r²SCAN predicts that the (010) surface of orthorhombic rubidium fluoride (RbF) (space group Cmcm) has an E_vac − E_VBM of 5.94 eV. r²SCAN+U predicts that monoclinic Ni2Rh3O8 (space group C2/m) has a maximum integrated spin magnetization within an atomic sphere of 1.63 μB. HSE predicts that the F-W pair (F_O–W_In) in monoclinic IGZO (InGaZnO4) (space group P2/m) (long-range-ordered alloy) (remark: F_O–W_In(+4) may not be converged; shallow levels aren't counted) has a highest stable charge state of 4 e. r²SCAN+rVV10 gives a randomly mixed alloy of In0.633Ru0.367Sb (space group F-43m) (remark: The cell didn't keep the structure that is given, since its atoms moved up to 1.9 Å from their sites and it was strained by 8%, so its values are those of a distorted form) a cell volume per atom of 27.0 A^3/atom. In the lab, CoPt3 (Pm-3m) shows a saturation magnetisation of 0.377 T. In the lab, CoPt3 (phase not stated) shows a magnetic anisotropy constant of 0.38 MJ/m³ (uniaxial perpendicular Ku, polycrystalline MBE film grown on silica at 300 C). r²SCAN+SOC predicts that CoPt3 (space group Cmmm) has a MCA constant of 1.56 MJ/m³, a magnetocrystalline anisotropy energy of 0.57 meV per magnetic atom, an anisotropy field of 6.4 T, a magnetic hardness parameter of 2.29, a theoretical maximum energy product of 74 kJ/m³ and a spin part of the magnetisation of 0.61 T. rev-vdW-DF2 predicts that BaAsSi (space group P-6m2) has a mean density of states in a window of roughly ±0.2 eV centred on EF of 0.459 states/eV per atom and a mean carrier speed at the Fermi energy of 6.668 10⁵ m/s. r²SCAN gives orthorhombic NaPtAlO4 (space group Imma) a cell volume per atom of 11.1 A^3/atom. r²SCAN+U gives monoclinic Ag5Cu2F12 (space group Cm) an Ag-4d N(EF) per eV per Ag atom of 0.65, a Cu-3d N(EF) per eV per Cu atom of 0.021 and a F-2p N(EF) per eV per F atom of 0.12. r²SCAN+rVV10 gives monoclinic Ge2SbTe4 (space group C2/m) an ε2^inter(3 eV) of 17 and an ε2^inter(5 eV) of 7.9. r²SCAN gives cubic Ba6CmO8 (space group Fm-3m) an average volume of barium atoms by Bader partitioning of 25.8 Å³, a mean atomic basin volume of curium from Bader analysis of 16.0 Å³ and an average volume of oxygen atoms by Bader partitioning of 18.0 Å³. r²SCAN with HSE06 band edges predicts that interstitial O in MgSeO3 (space group Pnma) (in the growth that favours it most) has an energy of formation for net charge +2 with the electron chemical potential at the VBM of 3.13 eV, an energy of formation for net charge 0 with the electron chemical potential at the VBM of 3.30 eV, an energy of formation for net charge -1 with the electron chemical potential at the VBM of 5.53 eV and an energy of formation for net charge -2 with the electron chemical potential at the VBM of 9.12 eV. LMBJ predicts that monoclinic Ca3ZnO4 (space group Pm) (remark: doubtful) has a mh* (harmonic average over directions) of 1.984 m_0. r²SCAN predicts that Sc2CoAl8 (space group P4/mmm) has a formation energy of -0.48 eV atom⁻¹. r²SCAN+rVV10 gives monoclinic BiGaV2S6 (space group P2_1/m) a ΔE to next VB (same spin) of 0.25 eV. r²SCAN gives cubic LaMgCuAu (space group F-43m) a formation energy of -0.42 eV atom⁻¹. Measurements on PtF4 (Fdd2) find a formation enthalpy of -681.2 kJ/mol (at 298 K, by solution calorimetry). r²SCAN+rVV10 gives monoclinic platinum tetrafluoride (PtF4) (space group P2/c) a formation energy of -1.39 eV atom⁻¹. r²SCAN+rVV10 gives CaY2Se2S2 (space group Pnma) a formation energy of -2.33 eV atom⁻¹. r²SCAN gives tetragonal AlRh2O6 (space group P4_2/mnm) a DOS at EF of 0.31 per eV per atom. GGA-PBEsol gives Sc3TiN4 (space group Cmmm) a cell volume per atom of 10.6 A^3/atom. r²SCAN+U gives BaNiPuO6 (space group C2/c) an absolute local spin moment on Ni including SOC of 0.98 μB, an absolute local spin moment on Pu including SOC of 1.14 μB and an absolute local spin moment on O including SOC of 0.10 μB. r²SCAN predicts that monoclinic W2RhPt2 (space group C2/m) has a resistivity × MFP, worst axis of 16.7 ×10⁻¹⁶ Ω m². r²SCAN+rVV10 predicts that rhombohedral Sr2FeIr (space group R3m) has a magnetization M of 0.00 μB per atom. PBEsol+SOC predicts that trigonal La3Te2S (space group P-3m1) has a TCR at 300 K of 0.35 % per K, a volume resistivity at 77 K of 7.0 μΩ cm, a resistivity of a 8 nm nanowire along the most favorable of the three axes at 300 K of 51 μΩ cm, a current-weighted electron mean free path at 300 K of 5.4 nm, a Drude relaxation time at 300 K of 9.9 fs and a κe (Wiedemann–Franz, 300 K) of 21 W/m-K. HSE predicts that triclinic C8H12Cd2O11 (space group P-1) has a calculated minimum direct band gap of 6.16 eV and a calculated E_gap with SO coupling of 6.16 eV. r²SCAN with HSE06 band edges predicts that a substitutional Sb impurity at the Te site in monoclinic BaV2TeO8 (space group P2_1/c) (in the growth regime where the defect forms most readily) (remark: further charges may be stable) has an energy of formation for net charge +1 with the electron chemical potential at the VBM of -1.27 eV. r²SCAN gives Ba2In2Ga (space group C2/m) an unscreened free-carrier plasma energy ħω_p of 2.17 eV, a minimum principal-axis bare plasma energy ħω_p,min of 1.19 eV, a position of the lowest plasmon resonance of 9.59 eV, a total solar absorptance of an opaque surface of 52 %, a visible light transmittance of a 10 nm film of 35 % and a width of the hyperbolic region of 0.00 eV. r²SCAN+U predicts that trigonal LiMnOF (space group P3m1) has a B0 of 74 GPa. r²SCAN+U gives the (100) surface of GeVO4 (space group I41md) (ending in O over GeVO2) a calculated Eg,surf of 0.58 eV. r²SCAN predicts that NbRuAu (space group Cmcm) has a Nb-4d N(EF) per eV per Nb atom of 0.57, a Ru-4d N(EF) per eV per Ru atom of 0.36 and an Au-5d N(EF) per eV per Au atom of 0.055. r²SCAN+U gives monoclinic CdPuF5 (space group C2/c) a F 2p PDOS per atom integrated over occupied states of 5.6 and a normalized first moment of the occupied F 2p projected density of states about the VBM of -5.14 eV. HISS gives monoclinic HfW2TiSi4 (space group Pm) a mean density of states in a window of roughly ±0.4 eV centred on EF of 0.171 states/eV per atom. r²SCAN+U+rVV10 gives monoclinic MnVI6 (space group C2/m) an absolute local spin moment on Mn including SOC of 4.44 μB, an absolute local spin moment on V including SOC of 2.02 μB and a net spin moment with SOC of 6.46 μB per formula unit.